Computed values

1. Sn5InMg6 (space group Immm): r2SCAN meta-GGA states at the Fermi level per eV per atom of its element (In 5s) 0.086, states at the Fermi level per eV per atom of its element (In 5p) 0.37, states at the Fermi level per eV per atom of its element (Sn 5s) 0.053, states at the Fermi level per eV per atom of its element (Sn 5p) 0.37
2. V2Ta (space group Cmmm), -0.8% uniaxial strain along [100]: r2SCAN meta-GGA lattice constant a 4.367 Å, lattice constant b 13.17 Å, lattice constant c 3.121 Å, density 10.46 g/cm³, mean distance to the nearest neighbour 2.629 Å, shortest distance from Ta to its first shell of neighbours 2.686 Å
3. tetragonal Ir3Si (101)/monoclinic Y2Si2O7 (110): r²SCAN+rVV10 shortest distance across 1.79 Å, interface dipole 0.92 eV
4. IrCaF6 (space group C2/m): r2SCAN meta-GGA energy above hull 6 meV/atom, cohesive energy 4.45 eV/atom, density 4.33 g/cm³, formation energy with spin-orbit coupling -2.668 eV/atom, cohesive energy with spin-orbit coupling 4.39 eV/atom
5. MoYB4 (space group Pbam): r2SCAN meta-GGA volume 10.6 Å³ per atom [observed: volume 10.51 Å³/atom (diffraction)]
6. GaPdSc (space group Pnma), (201)-oriented surface: r2SCAN meta-GGA surface energy 1.42 J/m²
7. Al3InP2Sb2 (space group Cm): vdW-DF3-opt2 calculated band gap 0.68 eV
8. Ni3Yb2B6 (space group Cmmm): r2SCAN meta-GGA electrons per atom (filled shells, B 2p) 2.5, band centre from the Fermi level (filled shells, B 2p) -4.16 eV
9. YCs3Sb2Te6 (space group C2/m), 121Sb Mössbauer parameters: r²SCAN+rVV10 isomer shift against InSb (Sb) -7.19 mm/s, quadrupole coupling (Sb) 0.54 mm/s, field gradient Vzz (Sb) -1.23 ×10²¹ V/m², field gradient's asymmetry (Sb) 0.01
10. Se4O9 (space group R-3), -1% biaxial strain in the (0001) plane: HSE06+D3(BJ) volume 12.0 Å³ per atom
11. PtNiCa (space group Imma), (110)-oriented surface, top layer a half-occupied layer of NiPt, then Ca: r2SCAN meta-GGA surface energy 1.40 J/m²
12. Lu2GeO5 (space group P21/c): r2SCAN meta-GGA vibrational free energy (50 K) 66 meV/atom, vibrational free energy (100 K) 64 meV/atom, vibrational free energy (200 K) 54 meV/atom, vibrational free energy (298 K) 36 meV/atom, vibrational free energy (600 K) -55 meV/atom, vibrational free energy (1000 K) -231 meV/atom
13. Bi3LaO6 (space group I4/mmm): r²SCAN+rVV10 net magnetic moment 0.00 μB per atom
14. calcium dioxide (CaO2) (space group Immm), -1.5% biaxial strain in the (100) plane: HSE06+BSE binding energy of the lowest direct exciton 2.138 eV
15. Na3Mn2CrTe6 (space group C2/m): r²SCAN+rVV10 mean Bader charge (Na) 0.84 e, mean Bader charge (Mn) 1.00 e, mean Bader charge (Cr) 1.06 e, mean Bader charge (Te) -0.93 e
16. fcc metallic silver: DFT (PBEsol) elastic constant C44 53.24 GPa, Poisson's ratio (Hill average) 0.366, longitudinal speed of sound in a polycrystal 3.916 km/s, transverse speed of sound in a polycrystal 1.800 km/s, elastic Debye temperature 236.6 K [observed: C44 46.1 GPa, Poisson's ratio 0.367 (fcc), longitudinal speed of sound 3.65 km/s (isotropic), transverse speed of sound 1590 m/s (from measured elastic properties), Debye temperature 226 K]
17. cubic BaBiO3 (space group Fm-3m), (211) surface, ending in half a plane of BaBiO over 2 O: r2SCAN meta-GGA work function 3.40 eV
18. ReCs2OCl5 (space group I4mm): r²SCAN+rVV10 distance to the next valence band 1.88 eV
19. tin monocarbide (SnC) (space group P42/mnm): HSE06 hybrid DFT lowest optical phonon at the zone centre (negative if imaginary) 54.26 cm⁻¹
20. titanium monoarsenide (TiAs) (space group P-6m2), -1% biaxial strain in the (0001) plane: DFT-LDA density of states within about 0.2 eV of the Fermi level 1.024 states/eV per atom, mean Fermi velocity 2.343 10⁵ m/s, spin polarisation near the Fermi level -13.58 %, largest spin moment on one atom 0.615 μB, energy relative to the unstrained cell 1.924 meV/atom, mean in-plane stress, positive in tension -1.613 GPa
21. PtBa2RbO4 (space group I4/mmm): r2SCAN meta-GGA electron density of states mass 4.7 m_e, effective density of conduction states at 300 K 2.5e+20 per cm³, distance to the next conduction band of its spin 2.31 eV, hole mass 6.4 m_e, hole density of states mass 10 m_e, effective density of valence states at 300 K 8e+20 per cm³
22. Sn4AgSe8 (space group R-3m): r²SCAN+rVV10 interband ε2 (0.5 eV) 1.5, interband ε2 (0.75 eV) 8.2, interband ε2 (1 eV) 1.5, interband ε2 (1.25 eV) 1.9, interband ε2 (1.5 eV) 2.1, interband ε2 (2 eV) 4.0
23. Ca3Cu2Ge3 (space group Cmcm): r2SCAN meta-GGA colour CIELAB (L*) 74, colour CIELAB (a*) 2, colour CIELAB (b*) -2, colour CIELAB (C*) 3
24. SnSc2CdO6 (space group R3), +1% uniaxial strain along [0001], other dimensions held: HSE06 hybrid DFT calculated smallest direct gap 4.238 eV, median energy of the optical transitions 9.361 eV
25. ordered Hf0.5Zr0.5O2 (space group P21/c), mobile electrons: r²SCAN with spin–orbit coupling Seebeck coefficient at 300 K (doping 1e+18 per cm³) -601 μV/K, Seebeck coefficient at 300 K (doping 1e+19 per cm³) -407 μV/K, Seebeck coefficient at 300 K (doping 1e+20 per cm³) -234 μV/K, Seebeck coefficient at 300 K (doping 1e+21 per cm³) -115 μV/K
26. manganese dihydrogen pyrophosphate (MnH2P2O7) (space group C2/c): r²SCAN+U Neel temperature 3.6 K, mean field temperature 5.2 K, Curie Weiss temperature -5.9 K, magnon bandwidth 0.57 meV, fastest magnon speed 0.38 km/s, slowest magnon speed 0.10 km/s
27. Hf3ZrS8 (space group P2/m): HSE06 hybrid DFT calculated band gap 1.33 eV
28. In2O3–GeO2–ZnO glass (46 mol% In2O3, 35 mol% GeO2, 19 mol% ZnO): r2SCAN meta-GGA (remark: a learned potential made the glass) static dielectric constant 14.837
29. SrVO3 (space group I4/mcm): r²SCAN+U elastic constant (C11) 332 GPa, elastic constant (C12) 118 GPa, elastic constant (C13) 115 GPa, elastic constant (C33) 239 GPa, elastic constant (C44) 95.6 GPa, elastic constant (C66) 107 GPa
30. PtZrSi2 (space group Cmcm), (001)-oriented surface, 9.8 Å film: DFT (PBEsol) work function 4.48 eV
31. fergusonite YNbO4 (space group C2/c), F on O's site, site 8f at 0.16 0.29 0.66: r²SCAN with HSE06 band edges (remark: further charges may be stable) transition level above valence band (+1/0) 4.08 eV, transition level above valence band (0/-1) 4.58 eV
32. Ir2GaBa4O10 (space group Cmc21), 193Ir Mössbauer parameters: r2SCAN meta-GGA mean isomer shift against Ir metal -0.40 mm/s